Simulation summary

MgNiCoF₆ (P3̄1c, #163) by r2SCAN+U → volume per atom 11 Å³/atom
Hf₃MoC₂N₂ (C2, #5) by r2SCAN → volume per atom 12 Å³/atom
Ag₃AuF₁₂ (P1̄, #2) by r2SCAN → volume per atom 14 Å³/atom
C₅H₆N₂O₂S (P1̄, #2) by r2SCAN+rVV10 → volume per atom 10 Å³/atom; vs measured: volume = 10.35 Å³/atom (123 K, diffraction)